Au1 Ru5 Sc6 [Immm, orthorhombic] by DFT-r2SCAN -> maximum ρλ over the transport axes 11.0 ×10⁻¹⁶ Ω m²
Al1 Ca1 Ga3 Ir1 [Pmma, orthorhombic] by DFT-r2SCAN -> unscreened plasma frequency 3.80 eV, square root of the mean-square Fermi velocity 7.05 ×10⁵ m/s, bulk resistivity × electron mean free path 25.6 ×10⁻¹⁶ Ω m², ħω_p,min 3.07 eV, highest plasma frequency ω_p in any direction 4.67 eV, resistivity scaling figure of merit ρλ for the best axis 17.7 ×10⁻¹⁶ Ω m²
C₂₀H₁₆Br₂ [P1̄, triclinic], under an applied pressure of 3 GPa by PET-OMat-S+D3(BJ) (machine-learned potential) -> cell volume per atom 8.8 Å^3/atom; vs measured: C20H16Br2 (P-1) at ambient pressure: volume = 10.60 Å³/atom (133 K, diffraction)
Cu2PS5 [P1] by DFT-HSE06 -> theoretical band gap 1.03 eV
Ge1 S4 Sb2 [R3m, rhombohedral] by rev-vdW-DF2 -> formation enthalpy -0.33 eV/atom
Ge6 Sc1 V6 [P6/mmm, hexagonal] by DFT-r2SCAN -> bulk elastic modulus 154 GPa
AlSnSbO6 [#163], dysprosium at the tin position by r2SCAN with HSE06 band edges (remark: further charges may be stable) -> number of unpaired electrons outside 4f shells in charge state 0 1, number of unpaired electrons outside 4f shells in charge state -1 0.00
Na4Li2Co2O5 [P42/mnm] by derived from the RPA on the spins' coupling (on r2SCAN+U's orbitals) -> ΔE_RPA = E(FM) − E(lowest antiparallel order) 110 meV per magnetic atom